Calculations on Co4SnSe8 [F-43m] (at 600 K) with r²SCAN yield a frequency below which heat is carried (50%) of 45 cm-1 and a frequency below which heat is carried (90%) of 79 cm-1. With r2SCAN+U, we obtain for ZnMo4O8 [C2] a shear modulus of 31 GPa and a Young's modulus of 86 GPa. With r²SCAN, we obtain for InSb2O4Br [P4/mmm] a mean electron mass of 0.27 m_e. With r2SCAN+SOC, we obtain for MoCoGa [I4mm] an orbital moments (spins along c, Mo) of -0.002 μB, an orbital moments (spins along c, Co) of 0.035 μB, an orbital moments (spins along a, Mo) of 0.005 μB and an orbital moments (spins along a, Co) of 0.038 μB. Calculations on YAg5 [F-43m] with r²SCAN yield a volume of 19.5 Å³/atom. Calculations on TlSnVI6 [P312] with r2SCAN+U+rVV10 yield a mean electron mass of 4.40 m_e. Calculations on Rb3TaTe4 [I-43m] with DD-PBE0 yield a calculated smallest direct gap of 2.533 eV. With HSE06, we obtain for glassy 46.7SiO2·33.5MgO·10.2La2O3·9.6Al2O3 (remark: a learned potential made the glass) a calculated gap with tail states of 5.614 eV. With r2SCAN+rVV10 shifted to the HSE06 gap, we obtain for NaTlIn2Cl4 [P2/m] a refractive index at long wavelengths of 2.12, an electronic permittivity of 4.51, a refractive index at 589 nm of 2.35, a birefringence at long wavelengths of 0.018, a birefringence at 589 nm of 0.087 and an onset of direct absorption at 1 per μm of 2.13 eV. With HSE06, we obtain for BeGeN2 [I-42d] (+1.6% biaxial strain in the (100) plane) a calculated smallest direct gap of 4.517 eV. Experimentally, unstrained BeGeN2 (Pmc21) has a band gap of 4.9 eV (powder, diffuse reflectance). With r2SCAN, from the Fermi surface, we obtain for A15 Ta3Sn a mean plasma frequency of 3.92 eV. Calculations on EuIn2P2 [P63/mmc] with r2SCAN+rVV10 yield a sunlight absorbed by an opaque piece of 65 %, a daylight through a 10 nm film of 52 %, a width of hyperbolic range of 0.00 eV and a mean interband ε2 from 800 to 2500 nm of 5.9. With r²SCAN, we obtain for B2SO6 [Ibam] (at 300 K) a lattice thermal conductivity (a) of 7.8 W/(m K), a lattice thermal conductivity (b) of 7.9 W/(m K) and a lattice thermal conductivity (c) of 9.9 W/(m K). With r²SCAN, we obtain for TaOs4Al3 [I4/mmm] a shear modulus of 138 GPa and a Young's modulus of 354 GPa. With r²SCAN, we obtain for AgMg5O6 [C2/m] a field gradient Vzz (Ag) of -12.6 ×10²¹ V/m² and a field gradient's asymmetry (Ag) of 0.19. Calculations on CsKO [R3m] with r2SCAN+rVV10 yield an electrons per atom (filled shells, Cs 5p) of 5.9, a band centre from the valence band top (filled shells, Cs 5p) of -8.54 eV, an electrons per atom (filled shells, K 3p) of 6.0, a band centre from the valence band top (filled shells, K 3p) of -13.49 eV, an electrons per atom (filled shells, O 2p) of 5.4 and a band centre from the valence band top (filled shells, O 2p) of -0.34 eV. With r²SCAN, we obtain for melt-quenched amorphous Fe68Zr14B18 (remark: a learned potential made the glass) a harmonic heat capacity (100 K) of 0.223 J/(g K), a harmonic heat capacity (150 K) of 0.310 J/(g K), a harmonic heat capacity (200 K) of 0.361 J/(g K), a harmonic heat capacity (250 K) of 0.393 J/(g K), a harmonic heat capacity (300 K) of 0.413 J/(g K) and a harmonic heat capacity (400 K) of 0.437 J/(g K). Calculations on K2Sr2AsP [P-4m2] with r²SCAN (remark: doubtful) yield a hole mass (harmonic mean over directions) of 1.390 m_e. With r2SCAN+rVV10, we obtain for Y6As2TeSe3 [C2/m] an absorption of a small sphere in water (400 to 700 nm) of 16 μm²/μm³ and an absorption of a small sphere in water (700 to 1350 nm) of 24 μm²/μm³. With r²SCAN, we obtain for Sc2Ni21B6 [Fm-3m] a nearest neighbours (Ni–B) of 2.06 Å, a nearest neighbours (Ni–Ni) of 2.40 Å and a nearest neighbours (Sc–Ni) of 2.45 Å. Calculations on Cs2NaBi [P63/mmc] with r2SCAN+D4 yield an energy of formation of -0.50 eV/atom. With r2SCAN+rVV10 with HSE06 band edges, we obtain for monolayer W0.75Mo0.25Se2 stacked on monolayer WSi2N4 (remark: this method failed a lab check: barrier for holes) a hole barrier from the lower sheet into the upper of -0.373 eV. Calculations on the 151Eu Mössbauer resonance in EuMo6S8 [R-3] with r²SCAN yield an isomer shift against EuF3 (Eu) of -9.7 mm/s, a quadrupole coupling (Eu) of -18.94 mm/s, a field gradient Vzz (Eu) of -15.1 ×10²¹ V/m² and a field gradient's asymmetry (Eu) of 0.02. Calculations on NiSi2(001)/Si(001), H interstitial at the interface (0.84×10¹⁴ per cm²) with r²SCAN (remark: another sort of site lies lower; an idealized interface; this method failed its lab check) yield a segregation energy (from the interior of Si) of -1.37 eV, a segregation energy (from the interior of NiSi2) of -1.52 eV and a shift of the electron barrier (doped less clean) of -0.02 eV. Calculations on IGZO [R3m] (-1% uniaxial strain along [0001]) with r²SCAN yield a lattice constant a of 3.321 Å, a lattice constant c of 25.51 Å, a density of 6.418 g/cm³, a mean distance to the nearest neighbour of 1.977 Å, a shortest distance from Ga to its first shell of neighbours of 1.918 Å and a longest distance from Ga to its first shell of neighbours of 1.956 Å. In experiments on InGaZnO4 (R-3m), the density is 6.1 g/cm³ (single crystal, epitaxial film, X-ray reflectivity). With r²SCAN, we obtain for a substitutional P impurity at the Se site in 2H-tungsten diselenide [P63/mmc] a transition level above valence band (0/-1) of 0.07 eV. Calculations on KSb0.5Ta0.5O3/YIn0.25Ga0.75O3 (substrate: SrTiO3(001)) with a dielectric-dependent hybrid+SOC (remark: this method failed a lab check: barrier for electrons) yield an electron barrier from the first layer into the second of 0.571 eV. With r²SCAN, we obtain for FeNb4S8 [P63/mmc] a net moment of 0.00 μB/atom. With r²SCAN, we obtain for PdPtBi2 [P-3m1] a net moment of 0.00 μB/atom. With r²SCAN, we obtain for AgGaAl6 [P4/mmm] an absorption of a small sphere in water (400 to 700 nm) of 3.0 μm²/μm³ and an absorption of a small sphere in water (700 to 1350 nm) of 0.77 μm²/μm³. With HSE06, we obtain for CoMoF6(0001) surface [R-3] (top layer 3 F, then Mo, from the bulk band edges) a surface electron affinity of 5.95 eV. With HSE06, we obtain for CaPdP [P63/mmc] a calculated band gap of 0.00 eV.